Simulation summary

NaPdPtO4 [Imma]; HSE06; computed minimum direct band gap 2.27 eV
monoclinic YLaTl2Se4 [P2/m]; r2SCAN+rVV10; computed minimum direct band gap 1.72 eV; computed E_g (with SOC) 1.51 eV
Ba2Ca2BiAsO [I4mm]; r2SCAN+rVV10; computed minimum direct band gap 0.64 eV; computed E_g (with SOC) 0.20 eV
trigonal USc2Ra3O9 [P-3m1]; HSE06; computed minimum direct band gap 3.47 eV; computed E_g (with SOC) 3.32 eV; computed SOC-corrected minimum direct gap 3.32 eV
Rb2TlGaTe4 [I-42m]; HSE06; computed minimum direct band gap 1.50 eV; computed E_g (with SOC) 0.93 eV
α-uranyl dihydroxide; HSE06; computed minimum direct band gap 3.91 eV; computed E_g (with SOC) 3.63 eV; computed SOC-corrected minimum direct gap 3.63 eV
orthorhombic WCe3N6 [Cmc21]; HSE06; computed minimum direct band gap 2.49 eV; computed E_g (with SOC) 2.39 eV; computed SOC-corrected minimum direct gap 2.41 eV
orthorhombic C12H12NaO12Yb [C2221]; HSE06; computed minimum direct band gap 3.56 eV
CrVO4 [P21]; HSE06; computed minimum direct band gap 2.12 eV
K2LaCeS4 [P2/m]; HSE06; computed minimum direct band gap 3.01 eV
trigonal OsPaCrO6 [P-31c]; r2SCAN+U; computed minimum direct band gap 0.11 eV; computed E_g (with SOC) 0.11 eV
rhombohedral IrNa2TeO6 [R3]; HSE06; computed minimum direct band gap 1.84 eV
cubic PuTlK2O6 [Fm-3m]; HSE06; computed minimum direct band gap 2.10 eV
monoclinic NbTiBi2NdO9 [P21]; HSE06 (remark: 4f levels left out); computed minimum direct band gap 3.92 eV; computed E_g (with SOC) 3.90 eV
Sr2Zn3O5 [Amm2]; HSEsol; computed minimum direct band gap 3.50 eV; calculated density 5.29 g cm⁻³
tetragonal Ca2SrGeO [P4/mmm]; HSE06; computed minimum direct band gap 0.16 eV; computed E_g (with SOC) 0.08 eV; computed SOC-corrected minimum direct gap 0.08 eV
BaMgSbBr [P4/nmm]; HSE06; computed minimum direct band gap 1.53 eV; computed E_g (with SOC) 1.33 eV
α-caesium antimony chloride [P321], structure from r2SCAN with the rVV10 vdW correction; r2SCANh; computed minimum direct band gap 3.05 eV [experiment: Cs3Sb2Cl9 (orthorhombic beta phase, Pnma): optical gap 2.86 eV (UV-vis absorption)]
orthorhombic Cd2MgS3 [Cmc21]; HSE06; computed minimum direct band gap 2.98 eV; computed E_g (with SOC) 2.96 eV
monoclinic NbGaSbO5 [C2/c]; r2SCAN+rVV10; computed minimum direct band gap 1.02 eV
monoclinic NiGeS3 [C2/m]; HSE06; computed minimum direct band gap 2.71 eV; computed E_g (with SOC) 2.48 eV
tetragonal VTl2Cl5 [P4/mmm]; r2SCAN+U+rVV10; computed minimum direct band gap 1.66 eV; computed E_g (with SOC) 1.57 eV
monoclinic guanidinium tribromocadmate (CdCN3H6Br3) [C2/c]; HSE06; computed minimum direct band gap 4.55 eV; computed E_g (with SOC) 4.45 eV
LiBa2AgH6 [Fm-3m]; r2SCAN; computed minimum direct band gap 1.58 eV